Table 3. Ionization energy of some elements
Element	IE (eV)
Tb	5.86
Dy	5.94
Pb	7.42
Mn	7.43
Er	6.11
Sr	5.69
Be	9.32
Co	7.88
Pu	6.03
U	6.19